We ran r²SCAN on Ba2Y3Si2O8F5 (#32) and found that its elastic modulus c44 is 46.7 GPa, its elastic modulus c55 is 43.0 GPa and its elastic modulus c66 is 54.1 GPa. We ran r²SCAN on the GaN–amorphous Si0.8Ge0.2O2 interface (remark: a learned potential made the glass) and found that its insulator density is 2.526 g/cm³ and its ε_inf (insulator) is 2.203. We ran r²SCAN on the hydrogen interstitial (H(i)) in AlTi7N8 (#225) and found that its interstitial hydrogen binding energy is -2.23 eV, its lattice volume expansion due to a single hydrogen interstitial is 3.0 Å^3 and its H-induced change in net cell magnetic moment (one atom added) is 0.00 μB. When tetragonal SiS2 (I-42d) is calculated with time-dependent r2SCAN, the main peak position of the TDDFT energy-loss function is 20.0 eV. We ran r2SCAN+U on Mn2NbV3O12 (#1) and found that its critical temperature for antiferromagnetic order is 24 K, its mean-field critical temperature is 48 K, its Weiss temperature is 45 K, its total magnon bandwidth W_mag is 8.6 meV, its maximum magnon velocity v_max is 0.40 km/s and its spin-wave velocity along the slowest direction is 0.13 km/s. We ran GGA-PBEsol on the (101) surface of ZrNb5C5 (C2/m) and found that its E_surf is 2.05 J/m^2. When Pd4Pt (#166) is calculated with r²SCAN, the magnitude of the spin contribution to the palladium magnetic moment in the presence of SOC is 0.41 μB, the magnitude of the spin contribution to the platinum magnetic moment in the presence of SOC is 0.34 μB and the spin contribution to the total magnetic moment with SOC is 1.91 μB per formula unit. We ran r2SCAN+U on cobalt(II) orthovanadate (#64) and found that its bulk modulus B_0 is 132 GPa. In the lab, it shows a bulk modulus of 127 GPa (powder, high-pressure XRD to 9.3 GPa).